Computed values

We ran WC on orthorhombic intermetallic Ca2Pt5AuAl4 (No. 65) (+1.5% uniaxial deformation along [001]) (remark: doubtful) and found that its N(E) within ~0.4 eV of E_F is 0.322 states/eV per atom and its strain energy is 2.751 meV per atom. When tetragonal intermetallic SrZnAl3 (No. 107) is calculated with r2SCAN, the reflectance at a wavelength of 450 nm is 60 %, the reflectance at a wavelength of 550 nm is 56 %, the reflectance at a wavelength of 633 nm is 58 % and the reflectance at a wavelength of 650 nm is 58 %. We ran r2SCAN+U on monoclinic lanthanum cobalt indium oxide (La2CoInO6) (No. 14) and found that its 5d orbital population per La atom (occupied states) is 1.1, its mean energy of the filled lanthanum 5d states measured from the valence band edge is -2.55 eV, its 4f orbital population per La atom (occupied states) is 0.2, its mean energy of the filled lanthanum 4f states measured from the valence band edge is -1.70 eV, its 3d orbital population per Co atom (occupied states) is 7.1 and its mean energy of the filled cobalt 3d states measured from the valence band edge is -1.85 eV. We ran r2SCAN with HSE06 band edges on Mg on Si's site in α-Si3N4 (P31c) (site 6c at 0.09 0.83 0.29) (remark: further charges may be stable) and found that its (-/2-) charge transition level above the VBM is 1.91 eV and its (-/2-) charge transition level below the CBM is 4.23 eV. We ran r2SCAN on monoclinic GaCd3In2Zn2Sr2 (No. 5) and found that its a-axis length is 6.447 angstrom, its b-axis length is 11.76 angstrom, its lattice constant c is 6.448 angstrom, its volumetric mass density is 6.402 g/cm3, its mean nearest-neighbour distance is 2.817 angstrom and its β angle of the conventional unit cell is 90.13 °. We ran r2SCAN on monoclinic indium chromium zirconium sulfide (In2CrZr2S6) (No. 12) and found that its volumetric mass density is 4.17 g/cm3. We ran r2SCAN on hexagonal intermetallic NbSn2 (No. 180) and found that its interband imaginary permittivity ε″ at 3 eV is 18 and its interband imaginary permittivity ε″ at 5 eV is 21. When KZr2(AsO4)3 (R-3c) is calculated with r2SCAN, the conduction-band effective mass is 4.00 m_e. We ran r2SCAN + SOC on monoclinic sodium calcium lanthanum sulfide (NaCa2LaS4) (No. 10) and found that its energy separation between the VBM and the split-off band is 0.075 eV, its valence-band spin-splitting energy is 0.00 meV, its valence-band spin-splitting constant is 0.00 eV Å, its magnitude of the conduction-band spin splitting is 0.00 meV and its k-linear conduction-band spin-splitting coefficient is 0.00 eV Å. When fluorine incorporated on the sulfur sublattice in monoclinic ordered SiSe1.5S0.5 (No. 8) is calculated with r2SCAN+rVV10 with HSE06 band edges, the 0–0 transition energy for electron capture starting from charge state +1 is 1.88 eV and the classical electron capture barrier for charge state +1 is 0.03 eV. When Bi substituting for Ni in NiB2SiO6 (R-3) (1 in 7) is calculated with PBEsol+DMFT, the largest local d moment surviving at long times in the paramagnet is 1.912 μ_B and the highest instantaneous on-site magnetic moment of the d electrons is 1.936 μ_B. We ran r2SCAN+rVV10 on Fm-3m LaMg3(111) on Pm-3m Sc3InN(100) and found that its work of separation is 1.89 J/m^2, its shortest nearest-neighbour distance across the interface is 2.62 angstrom and its contact potential difference Φ(LaMg3) − Φ(Sc3InN) is -0.0898 eV. When orthorhombic gadolinium orthoferrite is calculated with r2SCAN+U, the Λ_50 (r2SCAN+U phonon BTE, 300 K) is 51.1 nm and the four-phonon contribution to the total scattering rate of heat-carrying phonons at room temperature (BTE, r2SCAN+U) is 8.1 %. We ran r2SCAN+rVV10 on P4O6S (P21/c) and found that its splitting of the top two valence bands is 0.00 eV. When D019 GaMn3 (No. 194) is calculated with r2SCAN, the compression modulus is 86 GPa. We ran r2SCAN on huntite-type ytterbium aluminum borate (evaluated at temperature T = 600 K) and found that its ω at 50% κ_ph accumulation (100 nm grains) is 161 cm⁻¹ and its ω at 90% κ_ph accumulation (100 nm grains) is 420 cm⁻¹. Experiment gives ScCuS2 (P3m1) a smallest direct gap of 2.3 eV (optical absorption). When ScCuS2 (R-3m) is calculated with r2SCAN, the theoretical E_g^dir is 2.109 eV. We ran r2SCAN on FeIn3 (P42/mnm) and found that its G is 29 GPa and its Young's modulus (Y) is 76 GPa. When the (0001) facet of hexagonal calcium tungsten nitride (Ca3WN3) (No. 176) (12.5 Å thick film) is calculated with HSE06, the theoretical electronic band gap is 0.00 eV. When LaAu2Sn2 (I4/mmm) (on the lattice of LaAu2Ge2) is calculated with r2SCAN, the N(E) within ~0.2 eV of E_F is 0.270 states/eV per atom. We ran r2SCAN on tetragonal zirconium nickel germanide (ZrNiGe2) (No. 129) and found that its volume scaling exponent of the magnetic moment is 1.61 and its bulk modulus −V(∂P/∂V) is 131 GPa. We ran r2SCAN on orthorhombic tantalum niobium vanadium nitride (TaNb2VN4) (No. 25) ((001) plane strained biaxially by +3%) and found that its a-axis length is 2.996 angstrom, its b-axis length is 5.824 angstrom, its lattice constant c is 4.944 angstrom, its volumetric mass density is 9.116 g/cm3, its mean nearest-neighbour distance is 2.186 angstrom and its d_min(V–first shell) is 2.174 angstrom. When TiPdSb (F-43m) is calculated with r2SCAN, the V/N is 20.1 Å3/atom. We ran r2SCAN+rVV10 with HSE06 band edges on antimony incorporated on the selenium sublattice in trigonal GaAgP2Se6 (No. 163) and found that its (+/0) charge transition level above the VBM is 0.39 eV, its (+/0) charge transition level below the CBM is 0.97 eV, its (0/-) charge transition level above the VBM is 1.06 eV and its (0/-) charge transition level below the CBM is 0.30 eV.